Simulation summary

| formula | space group | system | experiment | theory | remark | volume [Å³/atom] |
|---|---|---|---|---|---|---|
| Al3FePd2 | P4/mmm | - | - | MS0 | doubtful: it relaxed to a cell whose proportions differ from the given one's by over 8% | 13.1 |
| C13H6O4S5 | Cm | - | volume = 13.71 Å³/atom (293 K, diffraction) | r2SCAN+rVV10 | - | 12.9 |
| AgCd2Rb | R3m | - | - | vdW-DF3-opt2 | - | 32.3 |
| YbGa5 | I4/mmm | - | - | r2SCAN | - | 19.4 |
| S3SeSnZr | C2/m | - | - | PBEsol | - | 23.7 |
| CdHgZn2S4 | Pm | - | - | SevenNet-l3i5+D3(BJ) (machine-learned potential) | - | 22.3 |
| CuO | F-43m | -2.4% uniaxial strain along [110] | unstrained CuO (C2/c): volume = 10.13 Å³/atom (diffraction) | PBEsol | - | 11.0 |
| PdIn | Pm-3m | -0.8% uniaxial strain along [110] | - | mBEEF | - | 17.2 |
| Cd3In4 | R-3m | at a pressure of 3 GPa | - | PET-OMAD-S (machine-learned potential) | - | 22.7 |
| AsHSi | R3m | - | - | r2SCAN+rVV10 | - | 19.4 |
| C10H10CdCl4N2 | C2/c | - | volume = 11.73 Å³/atom (173 K, diffraction) | r2SCAN+rVV10 | - | 11.5 |
| F4Mg15NO14Ti2 | P2/m | - | - | r2SCAN | - | 9.7 |
| MnNd2NiO6 | P21/c | - | - | r2SCAN+U | - | 11.4 |
| ordered Sn0.5Ge2.5C | Cmm2 | at a pressure of 6 GPa | - | PBEsol | - | 16.8 |
| AgLiAl2Se4 | I-4 | - | - | WC | - | 23.6 |
| MoNiSi | P21/m | - | - | r2SCAN | - | 12.6 |
| CuAlBr4 | P-42c | - | volume = 29.04 Å³/atom (293 K, diffraction) | r2SCAN+rVV10 | - | 27.8 |
| Li7Nb7O24W | R3 | - | - | r2SCANh | - | 11.5 |
| BrI2Li2Na | I4/mmm | - | - | MS1 | - | 27.4 |
| Pt2Sb2Sr | I4/mmm | - | - | r2SCAN | - | 24.1 |
| GaPd14V | P4/mmm | - | - | r2SCAN | - | 14.7 |
| Hf3TiC2N2 | P4mm | - | - | WC | - | 11.4 |
| Au5Ge | C2 | - | - | r2SCAN | - | 17.6 |
| Ba2P4SiTi | P-4m2 | - | - | r2SCAN | - | 24.2 |
| CsF6HPt | C2 | - | - | r2SCAN | - | 16.6 |
| InPS | C2/m | - | - | optB88-vdW | - | 26.1 |
| Bi2FeScO6 | Pc | - | - | r2SCAN+U | - | 13.2 |
| Ag4Cu4Ge | I4/mmm | - | - | r2SCAN | - | 14.7 |
| BaY2MnS5 | I4/mcm | - | - | r2SCAN | - | 22.6 |
| FSiSn | P-1 | - | - | r2SCAN+rVV10 | - | 20.6 |
| CoPdPt | Cmcm | - | - | r2SCAN | - | 13.9 |
| O6V2Zn | C2 | - | volume = 11.07 Å³/atom (diffraction) | PBEsol | doubtful: the cell's symmetry or starting geometry may have kept it from a lower structure | 13.1 |